Computed values

Compound	Space group	System	Functional	Remark	Calculated band gap [eV]	observed
C<sub>16</sub>H<sub>13</sub>N<sub>3</sub>S	P-1	-	HSE06	-	3.09	-
Tl2YbCl4	I4/mmm	on the lattice of Cs2YbCl4	HSE06	-	1.72	-
Ca<sub>2</sub>Si (calcium silicide)	P-62m	-	HSE06	-	0.38	Ca2Si (Pnma): band gap 0.9 eV (298 K, from conductivity slope or optical absorption edge, not stated which)
MgAl<sub>2</sub>O<sub>4</sub> spinel	-	(110) in-plane biaxial strain of -1%	r2SCANh	-	7.17	-
Ca2 O6 Ru1 Sb1	C2/m	-	HSE06	-	1.72	-
CaSc4B4ON2	P-3m1	-	r²SCAN	-	0.00	-
SrY<sub>2</sub>Al<sub>9</sub> intermetallic	R-3m	-	revTPSS	-	0.00	-
PdSe<sub>2</sub> (palladium selenide)	P2<sub>1</sub>/c	-	GW (G₀W₀@r2SCAN)	-	0.93	PdSe2 (distorted pyrite-type orthorhombic, Pbca): band gap 0.4 eV
Ca1 Ga2 N4 Si1(1 0 0)	I-42m	7.4 Å thick layer	HISS+SOC	-	1.67	-
As1 H2 Np2 S1	P-3m1	-	HSE06	-	0.00	-
LiTa<sub>2</sub>NbO<sub>8</sub> (lithium tantalum niobium oxide)	C2	-	HSE06	-	4.79	-
ScInSe<sub>2</sub> (scandium indium selenide)	R-3m	-	G0W0 with spin-orbit coupling	-	0.89	-
wurtzite ZnS	-	-	HSE06	-	3.44	band gap 3.91 eV (2H, 2 K, gap at Gamma)
ordered SnHg<sub>0.5</sub>Zn<sub>1.5</sub>Te<sub>3</sub>	P3m1	-	HSE06	-	0.55	-
C<sub>15</sub>H<sub>18</sub>ClNO<sub>2</sub>	P-1	-	HSE06	-	4.44	-
LaNd2SnO	P4/mmm	+1% biaxial strain in the (001) plane	HSE06	-	0.00	-
Ti2Nb2CrN5	R-3m	R-3m order with 29% unlike pairs	HSE06	-	0.00	-
O2 Se1	Pmc2<sub>1</sub>	(010) in-plane biaxial strain of -1%	HSE06+D3	-	5.29	-
YAgMgTe<sub>3</sub> (yttrium silver magnesium telluride)	P2<sub>1</sub>/m	-	HSE06	-	1.08	-
Fe<sub>3</sub>Ir<sub>2</sub> intermetallic	C2/m	-	HSE06	-	0.00	-
Ag14Mg2Te9	P-1	-	r2SCAN+rVV10	-	0.25	-
AgCuHgGeS4	I-4	-	HSE06	-	1.04	-
zircon-type HoVO<sub>4</sub>	-	-	HSE06	4f levels left out	4.48	band gap 3.79 eV (optical absorption)
Mg<sub>2</sub>Ga<sub>2</sub>Se<sub>5</sub> (magnesium gallium selenide)	P-3m1	-	r2SCAN+rVV10	-	0.94	-
CaWB4	Pbam	-	r²SCAN	-	0.00	-
Ag1 Ga1 Se1 Te1	I2<sub>1</sub>2<sub>1</sub>2<sub>1</sub>	-	r2SCAN+D3(BJ)	-	0.76	-
LaCuOS	P4/nmm	on the r2SCAN structure	DD-r2SCANH with spin-orbit coupling	-	3.08	optical gap 3.1 eV (reflectivity)
C<sub>16</sub>H<sub>14</sub>	C2/c	-	HSE06	-	6.17	-
KAs4O6(N3)	P6/mmm	-	HSE06	-	4.12	-
LaTeO3F	P-1	+1% uniaxial strain along [100]	LDA	-	3.69	-
Al1 Cu3 Pt2 Ta1 Ti1	Pmm2	(001) biaxial strain, ε<sub>∥</sub> = -3%, ε<sub>⊥</sub> = 0	OFR2	-	0.00	-
chalcopyrite CuGaS<sub>2</sub>	I-42d	structure relaxed at the r²SCAN level	HSE06 with spin-orbit coupling	-	2.14	band gap 2.4 eV